Calculated properties

formula	space group	experiment	method	result
MgGeN2	R-3m	-	PBE+D3(BJ)	volume per atom 9.7 A^3/atom
AcS(10-11) slab	P6₃/mmc	-	r2SCAN+rVV10	E_vac − E_F 3.17 eV
wurtzite CdSe	P63mc	band gap 1.7 eV (hexagonal)	HSE06@PBE	calculated E_gap 1.45 eV
GaAsO3	P-31c	-	r2SCAN	electronic dielectric permittivity ε_el (r2SCAN meta-GGA) 3.69
Th2N2Te	P-3m1	-	r2SCAN	magnetic moment 0.00 Bohr magnetons per atom
K	Fm-3m	K (Im-3m): volume 71.77 Å³/atom (66 K, diffraction)	PET-MAD-S 1.6 (machine-learned potential)	volume per atom 76.7 A^3/atom
ScOBr	P4/nmm	-	HSE06	calculated E_gap 4.89 eV
KCu₄Sb₂	R-3m	-	r2SCAN	D_calc 6.17 g/cm³; energy above the convex hull of competing phases 6 meV atom⁻¹; cohesive energy per atom 3.24 eV per atom; Fermi-level density of states 0.24 per eV per atom